## Ag3SbBr2F6 in C2/m, Ag 3d core level, reference: silver, in space group 225
DFT-r2SCAN results
BE relative to the VBM: 367.36 eV
core-level shift (CLS): -0.94 eV
ΔBE (initial-state contribution): -2.90 eV
final-state screening contribution to the chemical shift: 1.96 eV

## ordered CaW0.5Mo0.5O3 in C2/m
r2SCAN+U results
computed bandgap energy: 0.88 eV

## BaCu2O2 in I41/amd
DFT-r2SCAN results
average partial charge on barium by Bader partitioning: 1.51 e
average partial charge on copper by Bader partitioning: 0.51 e
average partial charge on oxygen by Bader partitioning: -1.26 e

## La2AsSb in P4/mmm, (110) surface, 18.9 Å film
r2SCAN+D3(BJ)-ATM results
WF: 3.96 eV

## Hf3Ti3In2B in P-62m
DFT-PBEsol results
magnetic moment: 0.00 Bohr magnetons per atom

## SrSi6N8 in Imm2
DFT-r2SCAN results
strontium phonon band centre: 88 1/cm
silicon phonon band centre: 526 1/cm
nitrogen phonon band centre: 646 1/cm

## HfPt6Zn5 in Cmmm
DFT-r2SCAN results
unscreened plasma frequency: 5.16 eV
square root of the mean-square Fermi velocity: 8.70 ×10⁵ m/s
ρ0λ product: 16.6 ×10⁻¹⁶ Ω m²
smallest intraband plasma frequency: 3.28 eV
maximum plasma frequency: 6.78 eV
ρλ product along the best axis: 9.80 ×10⁻¹⁶ Ω m²

## VPO4 in Pnma
r2SCAN+U results
largest sphere-integrated spin magnetic moment: 1.52 Bohr magnetons
energy of the most stable non-altermagnetic spin configuration with respect to the most stable altermagnetic one: -9.7 meV per magnetic atom
measured: VPO4 (Cmcm): ordered moment = 0.8 μB (for V, at 2 K, by neutron diffraction, on a powder)

## In(101) deposited on LaGaO3(100)
r2SCAN+rVV10 with HSE06 band edges results
n-type Schottky barrier height: 1.83 eV

## ScPtCoIn in F-43m
GAM results
magnetic moment: 0.28 Bohr magnetons per atom

## CaTiF5 in Immm
DFT-r2SCAN results
remark: not the ground state
volume: 15.4 Å^3/atom
measured: CaTiF5 (C2/c): volume = 14.94 Å³/atom (293 K, diffraction)

## Zn4TeSe3 in R3m, interstitial H
DFT-HSE06 results
trap level Et − Ev (+/−): 0.90 eV
trap depth Ec − Et (+/−): 0.62 eV